First-principles data

r²SCAN with spin–orbit coupling gives monoclinic MnBi₂Se₄ [C2/m, no. 12] a magnetocrystalline anisotropy coefficient of 0.031 MJ/m³ and a magnetocrystalline anisotropy energy of 0.036 meV per magnetic atom.
In the lab, LiB3O5 (Pna21) shows a = 8.478, b = 7.398, c = 5.22 Å (98 K, diffraction, on the paper's own axes). vdW-DF3-opt2 predicts that LBO (LiB₃O₅) has an a of 8.355 angstrom, a b-axis lattice constant of 7.357 angstrom and a c lattice constant of 5.216 angstrom.
r2SCAN meta-GGA predicts that the tetragonal Pt₃Hf₂(1 1 2) surface [I4/mmm, no. 139] has an E_surf of 1.83 J m-2.
r2SCAN meta-GGA gives orthorhombic InRh₅Y₆ [Immm, no. 71] a bare conduction-electron plasma energy Ep of 4.56 eV, a minimum unscreened ħω_p over polarizations of 4.44 eV, a lowest plasmon energy of 11.18 eV, a Q_LSP (−ε′/ε″) at 633 nm of 0.42, a solar absorptance αs (opaque) of 40 % and a luminous transmittance T_lum for a 10 nm thin film of 46 %.
r2SCAN meta-GGA gives CuIn2S4 [Imma] an average Cu Bader charge of 0.78 e, an average In Bader charge of 1.39 e and an average S Bader charge of -0.89 e.
GGA-PBEsol gives cubic InZr₃N [Pm3̄m, no. 221] (uniaxially strained by -3% along [001]) a σ_uniaxial (tensile > 0) of -2.951 GPa.
HSE06 hybrid DFT gives trigonal Dy₂O₂S [P3̄m1, no. 164] (remark: 4f levels left out) a calculated smallest valence-to-conduction band separation at the same k-point of 4.35 eV.
r²SCAN+rVV10 predicts that orthorhombic CuYTe₂ [Pnma, no. 62] has a mh* (∥ b) of 0.31 m0, a hole mass along the a-axis of 0.51 m0 and a mh* along c of 0.61 m0.
r2SCAN meta-GGA gives NaScSiS4 [P21/m] a Na-site Vzz of -0.34 ×10²¹ V/m², a Na quadrupolar asymmetry parameter ηQ of 0.27, an unsigned quadrupole coupling constant (QCC) of Na of 0.857 MHz, a position of the highest-frequency peak in the sodium NQR spectrum of 0.434 MHz, a Sc-site Vzz of 3.35 ×10²¹ V/m² and a Sc quadrupolar asymmetry parameter ηQ of 0.82.
TASK predicts that NaYF4 [P4/mmm] has a calculated minimum direct energy gap of 9.405 eV.
r²SCAN+rVV10 with HSE06 band edges predicts that a substitutional Fe impurity at the Zn site (FeZn) in rhombohedral Zn₂TeSe [R3m, no. 160] (Wyckoff site 3a, x = 0, y = 0, z = 0) has an unpaired electron number in the q = +1 state of 5 and an unpaired electron number in the q = 0 state of 4.
r²SCAN+rVV10 predicts that orthorhombic InCl [Cmcm, no. 63] has a linear pressure coefficient of Eg of -285 meV/GPa, a calculated V(dE_g/dV) of 5.77 eV, a calculated volume deformation potential of the minimum direct band gap of 5.02 eV and a modulus of hydrostatic compression of 20.2 GPa.